When Bi4Na5Se9 [C2/m] is calculated with r²SCAN+rVV10, the energy of formation is -0.84 eV/atom. When InCdRh2 [Fm-3m] is calculated with r²SCAN, the net moment is 0.00 μB/atom. Experiment gives MgPd (Pm-3m) a volume of 15.19 Å³/atom (diffraction). When MgPd [P4/mmm] is calculated with AM05 (remark: doubtful: it relaxed to a cell whose proportions differ from the given one's by over 8%), the volume is 15.7 Å³/atom. We ran r²SCAN+rVV10 on Zr2TeO6 [C2/c] and found that its net moment is 0.00 μB/atom.